First-principles data

PET-OMAD-S (machine-learned potential) predicts that Ta2Nb9 [C2/m] (+4.5% uniaxial strain along [001]) has an energy relative to the unstrained cell of 5.292 meV/atom and a uniaxial stress, positive in tension of 2.264 GPa.
Experiment gives MgCuSb (F-43m) a volume of 19.55 Å³/atom (diffraction). LDA gives half-Heusler MgCuSb [F-43m, cubic] a volume of 18.8 Å³/atom.
DD-RSH-CAM predicts that C substituting for P in CdGaPS [R3m, rhombohedral] has a transition level above valence band (0/-1) of 0.06 eV and a transition level below conduction band (0/-1) of 2.31 eV.
In experiments on unstrained HgS (hexagonal, P3121), the band gap is 2.0 eV (300 K). HSE06+D3 gives cinnabar (HgS) [P3221] (+2.25% shear strain between [0001] and [1-100]) a computed smallest direct gap of 2.590 eV, an energy relative to the unstrained cell of 0.585 meV/atom and a shear stress of 0.333 GPa.